Simulation summary

Compound	Space group	Functional	Result	experiment
TlHgF$_{2}$	I4/mmm, no. 139	r2SCAN+rVV10	density 9.73 g/cm³; energy above competing phases 13 meV/atom; cohesive energy 2.84 eV/atom	-
RbO$_{2}$	I4/mmm, no. 139	PBEsol	density 3.455 g/cm³; lattice constant a 4.072 Å; mean distance from the Rb site to its 10 nearest neighbours 2.912 Å	a = 4.215, c = 7.004 Å (293 K, X-ray powder diffraction); RbO2 (tetragonal, I4/mmm): density = 3 g/cm³ (298 K)
Ho$_{5}$Tl$_{3}$	Pnma, no. 62	r2SCAN	density 10.52 g/cm³; energy above competing phases 7 meV/atom; states at Fermi level 0.82 per eV per atom	-
Na$_{6}$BiTeF	F$\bar{4}$3m, no. 216	r2SCAN	density 3.70 g/cm³; cohesive energy 2.49 eV/atom	-
Rb2KRhF6	Fm-3m	PBE	density 3.81 g/cm³; energy above competing phases -30 meV/atom; cohesive energy 3.88 eV/atom	density = 4.01 g/cm³ (elpasolite, powder)
Heusler Ni$_{2}$NbGa	-	PBE	density 8.66 g/cm³; energy above competing phases 5 meV/atom; cohesive energy 5.13 eV/atom; states at Fermi level 0.58 per eV per atom	-
WMnPb₂O₆	R3̄, no. 148	r2SCAN+U	density 9.38 g/cm³; energy above competing phases 9 meV/atom	-
YPt$_{2}$Pb	P6$_{3}$/mmc, no. 194	r2SCAN	density 13.53 g/cm³; cohesive energy 5.44 eV/atom; states at Fermi level 0.48 per eV per atom	-
LaCuGa$_{6}$	P4/mmm, no. 123	r2SCAN	density 6.96 g/cm³; energy above competing phases -19 meV/atom; cohesive energy 3.54 eV/atom; states at Fermi level 0.19 per eV per atom	-
UTiC$_{2}$	Pnma, no. 62	r2SCAN+rVV10	density 10.15 g/cm³; cohesive energy 7.16 eV/atom; states at Fermi level 0.64 per eV per atom	-
LiMnBi	P4/nmm, no. 129	r2SCAN	density 6.72 g/cm³; energy above competing phases -47 meV/atom; cohesive energy 2.71 eV/atom	-
monoclinic Cu2SiS3	Cc	r2SCAN	density 3.99 g/cm³; energy above competing phases 6 meV/atom; cohesive energy 4.10 eV/atom	density = 3.63 g/cm³ (low-temperature)
Ag2ZnGaS4	I-4	r2SCAN	density 4.67 g/cm³; energy above competing phases 68 meV/atom; cohesive energy 3.25 eV/atom; states at Fermi level 0.70 per eV per atom	-
Ra₂AsBr	R-3m	r2SCAN+rVV10	density 6.05 g/cm³; energy above competing phases -37 meV/atom; cohesive energy 3.73 eV/atom	-
AlAsO4	I41md	PBE	density 4.91 g/cm³; energy above competing phases 74 meV/atom; cohesive energy 5.05 eV/atom	AlAsO4 (trigonal, P3121): density = 3.25 g/cm³ (298 K)
PaPd₂Ga	Pnma	r2SCAN	density 11.51 g/cm³; energy above competing phases 33 meV/atom; cohesive energy 5.01 eV/atom; states at Fermi level 0.88 per eV per atom	-
NaSi	C2/c, no. 15	r2SCAN	density 1.79 g/cm³; energy above competing phases -62 meV/atom; cohesive energy 2.94 eV/atom	-
CaAlO(BO$_{3}$)	Pnma, no. 62	r2SCAN	density 3.30 g/cm³; cohesive energy 6.45 eV/atom	-
brownmillerite Sr$_{2}$MnAlO$_{5}$	-	r2SCAN	density 4.77 g/cm³; cohesive energy 5.68 eV/atom	-
Tl5Nb2S4Br9	Immm	r2SCAN	density 5.70 g/cm³; energy above competing phases -1 meV/atom; cohesive energy 3.35 eV/atom	-
ZnHgS$_{2}$	P$\bar{4}$m2, no. 115	PBEsol	density 6.186 g/cm³; mean distance to the nearest neighbour 2.387 Å; mean distance from Zn to its 4 nearest neighbours 2.338 Å; mean distance from Hg to its 4 nearest neighbours 2.534 Å	-
Cu$_{3}$I$_{2}$Cl	C2/m, no. 12	r2SCAN	density 5.09 g/cm³; energy above competing phases 36 meV/atom; cohesive energy 2.89 eV/atom	-
CsNi$_{4}$S$_{4}$	R$\bar{3}$m, no. 166	PBE	density 4.20 g/cm³; cohesive energy 4.09 eV/atom; states at Fermi level 0.66 per eV per atom	-
KMnO4	Pnma	r2SCAN	density 2.79 g/cm³; cohesive energy 4.13 eV/atom	density = 2.703 g/cm³ (orthorhombic, H0_2), cohesive energy = 2203.8 kJ/mol (enthalpy of atomisation at 298 K)